First-principles data

At the r2SCAN meta-GGA level, lead magnesium tungstate (Pb2MgWO6) (Pnma, No. 62) (at T = 300 K) shows a median free path (heat carriers) of 6.7 nm, a median speed (heat carriers) of 2.1 km/s and a median lifetime (heat carriers) of 4.6 ps.

At the r2SCAN meta-GGA level, the 237Np Mössbauer spectrum of SrPb2NpO6 (R3) shows an isomer shift against NpAl2 (Np) of -62 mm/s.

At the HSE06 hybrid DFT level, a phosphorus-for-antimony substitution (PSb) in ordered In0.25Al0.75As0.5Sb0.5 (P-4m2, No. 115) (1 in every 8 substituted) shows a theoretical widest gap near the Fermi level of 1.545 eV and a theoretical gap between filled and empty levels of 1.545 eV.

At the r²SCAN+rVV10 level, Ta2Sb (P4/nmm, No. 129) shows an energy of formation of -0.12 eV/atom.

At the r²SCAN + spin-orbit coupling level, electrons as charge carriers in β-silver aluminum oxide shows a Seebeck coefficient at 300 K (doping 1e+18 per cm³) of -373 μV/K, a Seebeck coefficient at 300 K (doping 1e+19 per cm³) of -185 μV/K and a Seebeck coefficient at 300 K (doping 1e+20 per cm³) of -55 μV/K.

According to r²SCAN+rVV10, yttrium metaborate (YB3O6) (C2/c, No. 15) has an energy of formation of -3.01 eV/atom.

At the r²SCAN+rVV10 level, Ca3WO6(010) on a P(010) substrate shows a work of separation of 0.603 J/m², a shortest distance across of 1.69 Å and an interface dipole of -1.64 eV.

At the r²SCAN+rVV10 level, K3NpCl6 (R-3) shows a theoretical band gap of 1.90 eV.

According to r²SCAN+rVV10, WN(0001) on a Sr3V2O8(0001) substrate (remark: this method failed a lab check: work of separation) has a work of separation of 1.09 J/m².

At the r2SCAN meta-GGA level, potassium uranate (K2UO4) (I4/mmm, No. 139) shows a volume of 17.8 Å³/atom. In experiments on it, the volume is 17.62 Å³/atom (diffraction).

According to r²SCAN and r²SCAN+rVV10, C3H4AgN3 (Pna21) has an electronic permittivity of 3.16, an ionic permittivity of 0.88, a refractive index of 1.78, a birefringence of 0.206, a reflectance below the gap of 0.079 and an electronic polarisability of 10.7 Å³ per formula unit.

According to r²SCAN+rVV10, Ca7Bi3N2 (Cmmm, No. 65) has a states at the Fermi level of 0.35 per eV per atom.

According to r2SCAN meta-GGA, Zr5Si3N (P6_3/mcm, No. 193) has an interband ε2 (0.5 eV) of 42, an interband ε2 (0.75 eV) of 33, an interband ε2 (1 eV) of 26, an interband ε2 (1.25 eV) of 20, an interband ε2 (1.5 eV) of 17 and an interband ε2 (2 eV) of 19.

According to r2SCAN meta-GGA, La2O3 (R-3c) (at 600 K) has a lattice thermal conductivity within one 100 nm grain (a) of 2.4 W/(m K), a lattice thermal conductivity within one 100 nm grain (b) of 2.4 W/(m K) and a lattice thermal conductivity within one 100 nm grain (c) of 1.8 W/(m K).

At the r2SCAN meta-GGA level, ScMg3 (Fm-3m, No. 225) shows a volume of 22.4 Å³/atom.

At the r²SCAN+rVV10 level, Sr2ZnBiSb (Cmc2_1, No. 36) shows a nearest neighbours (Zn–Bi) of 2.82 Å, a nearest neighbours (Zn–Sb) of 2.84 Å and a nearest neighbours (Sr–Bi) of 3.26 Å.

At the r2SCAN meta-GGA level, the (421) facet of MnFe6Co2 (C2/m, No. 12) shows a surface energy of 2.41 J/m2.

According to r2SCAN meta-GGA, La2Pd4AgSi3 (P-4m2, No. 115) has a states at the Fermi level per eV per atom of its element (La 5d) of 0.72, a states at the Fermi level per eV per atom of its element (La 4f) of 0.084, a states at the Fermi level per eV per atom of its element (Pd 4d) of 0.28, a states at the Fermi level per eV per atom of its element (Ag 4d) of 0.079 and a states at the Fermi level per eV per atom of its element (Si 3p) of 0.58.

According to r²SCAN+U+rVV10, Mn3In2I8 (C2/m) has a sizes of spin moments (with spin-orbit coupling, Mn) of 4.62 μB.

According to r2SCAN meta-GGA, Rb3Ag2HgF9 (P-3m1) has a nearest neighbours (Ag–F) of 2.18 Å, a nearest neighbours (Hg–F) of 2.25 Å and a nearest neighbours (Rb–F) of 3.10 Å.

At the r2SCAN meta-GGA level, Ti3Ru4Al (I4/mmm, No. 139) shows a shear modulus of 115 GPa, a Young's modulus of 296 GPa, a Poisson ratio of 0.28, a density of 8.45 g/cm³, a hydrostatic bulk modulus of 229 GPa and a universal anisotropy index of 0.22.

At the DFT (PBEsol) level, the (010) surface of Cd2P3I (C2/c) (9.3 Å film) shows a surface electron affinity of 4.35 eV.

According to r²SCAN+U+rVV10, KGe2VCl8 (P-1, No. 2) has an electrons per atom (filled shells, K 3p) of 6.0, a band centre from the valence band top (filled shells, K 3p) of -12.62 eV, an electrons per atom (filled shells, Ge 4s) of 1.9, a band centre from the valence band top (filled shells, Ge 4s) of -5.80 eV, an electrons per atom (filled shells, Ge 4p) of 1.5 and an electrons per atom (filled shells, V 3d) of 3.4.

According to r2SCAN meta-GGA, EuPdAu4 (R3m, No. 160) has a site moments (Eu) of 6.76 μB.